Computed values

- Pd4 Si1 Y1 [#65]: DFT (r2SCAN) formation energy -0.8 eV per atom
- Ge4 Pt3 Ru1 Y2 [#115]: DFT (r2SCAN) formation energy -0.9 eV per atom
- Ag5 Al2 [#139]: PET-OMat-S (machine-learned potential) formation energy -0.1 eV per atom
- Au5 Ge1 Zn4 [#123]: DFT (r2SCAN) formation energy -0.1 eV per atom
- Mg1 Mn2 Sb2 [#164]: DFT (r2SCAN) formation energy -0.3 eV per atom
- F6 Ga2 Si1 [#225]: DFT (r2SCAN) formation energy -2.6 eV per atom
- P2 Se4 Ti1 Zr3 [#6]: optB88-vdW (remark: doubtful: it includes the strain energy of another functional's geometry) formation energy -1.3 eV per atom
- C$_{16}$H$_{12}$O$_{4}$Sn [#114]: r2SCAN+rVV10 formation energy 0.0 eV per atom
- Ga3 In8 Mg1 N8 Ni26 Pd2 [#6]: DFT (r2SCAN) formation energy -0.2 eV per atom
- Al3 In4 P7 [#160]: DFT (r2SCAN) formation energy -0.5 eV per atom
- La1 O2 Sb1 Y1 [#107]: hybrid DFT (HSE06) (remark: doubtful: it includes the strain energy of another functional's geometry) formation energy -2.8 eV per atom
- monoclinic CrCl$_{3}$: revTPSS formation energy -1.2 eV per atom; vs measured: formation enthalpy = -570.3 kJ/mol (monoclinic, 298 K)
- C8H6Cl4CuN4 [P21/c]: r2SCAN+rVV10 formation energy -0.1 eV per atom
- Ag1 Bi2 F8 [#12]: DFT (r2SCAN) formation energy -2.2 eV per atom
- Al1 In7 P8 [#38]: DFT (r2SCAN) formation energy -0.4 eV per atom
- Al6 Mg9 Na8 P16 Si1 [#1]: DFT (r2SCAN) formation energy -0.8 eV per atom
- Al1 Zn2 Zr2 [#139]: DFT (r2SCAN) formation energy -0.4 eV per atom
- huanzalaite (MgWO$_{4}$): hybrid DFT (HSE06) formation energy -2.5 eV per atom; vs measured: formation enthalpy = -1516 kJ/mol (298 K)
- O6 Ru1 Sr3 [#14]: DFT (r2SCAN) formation energy -2.3 eV per atom
- CuAgGa [C2/m]: DFT (r2SCAN) formation energy 0.0 eV per atom
- C1 Pt1 Ti2 [#166]: DFT (r2SCAN) formation energy -0.9 eV per atom
- La5Sc5Si6 [Amm2]: DFT (r2SCAN) formation energy -0.6 eV per atom
- corundum-type Rh$_{2}$O$_{3}$, without spin polarization: DFT (r2SCAN) formation energy -0.9 eV per atom; vs measured: Rh2O3 (phase not stated): formation enthalpy = -0.794 eV/atom (298 K)
- Fe2 Nb1 [#180]: r2SCAN+rVV10 formation energy 0.2 eV per atom; vs measured: Fe2 Nb1 (C14 Laves (MgZn2 type), P63/mmc): formation enthalpy = -40.8 kJ/mol, or -0.141 eV/atom (drop solution calorimetry)
- Cd2 S1 Se2 Zn1 [#36]: r2SCAN+rVV10 formation energy -0.8 eV per atom
- Y3FeSi3 [C2/m]: DFT (r2SCAN) formation energy -0.8 eV per atom
- Li4 S5 Se1 Si2 [#8]: hybrid DFT (HSE06) (remark: doubtful: it includes the strain energy of another functional's geometry) formation energy -1.1 eV per atom
- Cu1 Hf1 Zn1 [#187]: MS0 formation energy -0.2 eV per atom
- Bi1 Cs2 I6 In1 [#146]: hybrid DFT (HSE06) formation energy -1.1 eV per atom
- AgPu4O12 [P-1]: r2SCAN+U formation energy -2.5 eV per atom
- Ce1 Te3 Tl3 [#11]: r2SCAN+rVV10 formation energy -0.8 eV per atom
- C6 Na1 Sb3 [#164]: DFT (r2SCAN) formation energy 0.0 eV per atom